C13H12O5 [P21, monoclinic] by hybrid DFT (HSE06) => calculated E_gap 4.3 eV
Fe2PdAl3 [P-3m1, trigonal] by r²SCAN+SOC => calculated E_gap 0.0 eV
NbCr3C4 [Fmm2, orthorhombic] by rMS-RPBEl => calculated E_gap 0.0 eV
BaTlSb [Cmc21, orthorhombic] by AK13 => calculated E_gap 1.6 eV
Y2Cu6B [Fm-3m, cubic] by HSEsol => calculated E_gap 0.0 eV
AgSe2O5 [Pbcn, orthorhombic] by hybrid DFT (HSE06) => calculated E_gap 1.6 eV
Pd6CdGa [P-6m2, hexagonal] by DFT (PBEsol) => calculated E_gap 0.0 eV
TiGe7O16 [P-4, tetragonal] by hybrid DFT (HSE06) => calculated E_gap 5.7 eV
Cu4P3S4 [P-1, triclinic] by DFT (r2SCAN) => calculated E_gap 1.3 eV
Sn3ZnO4 [Amm2] by DFT-LDA => calculated E_gap 0.7 eV
IrRhIn2 [Fm-3m, cubic] by DFT (PBEsol) => calculated E_gap 0.0 eV
half-Heusler ZrPtSn, -1.5% uniaxial strain along [001] by hybrid DFT (HSE06) => calculated E_gap 1.3 eV
Am2AuP2O [C2/m, monoclinic] by hybrid DFT (HSE06) => calculated E_gap 0.0 eV
SrAl4S7 [C2/c], +2% uniaxial strain along [010] by DD-RSH-CAM => calculated E_gap 4.7 eV
NbMn4Al [F-43m, cubic] by PBEsol+DMFT => calculated E_gap 0.0 eV
Ca2InTaO6 [C2/m, monoclinic] by hybrid DFT (HSE06) => calculated E_gap 5.4 eV
Cd2P2Se6 [C2/m, monoclinic] by hybrid DFT (HSE06) => calculated E_gap 2.1 eV [experiment: Cd2P2Se6 (R-3): band gap = 2.29 eV]
SnS2, 2D slab, +1.2% biaxial strain in its plane by HSE06@PBE => calculated E_gap 2.5 eV
CoCrP2 [P21/m, monoclinic] by hybrid DFT (HSE06) => calculated E_gap 0.0 eV
BaFeS2O8 [P-3m1], -0.75% uniaxial strain along [0001] by r²SCAN0 => calculated E_gap 5.2 eV
NaBe4As3 [R-3m] by DFT (PBEsol) => calculated E_gap 0.4 eV
La4FeIn [Immm, orthorhombic] by DFT (r2SCAN) => calculated E_gap 0.0 eV
HfNi5As [P4/mmm, tetragonal], on the lattice of TiNi5As by hybrid DFT (HSE06) => calculated E_gap 0.0 eV
Y2MgSe4 [I-42d, tetragonal] by hybrid DFT (HSE06) => calculated E_gap 2.6 eV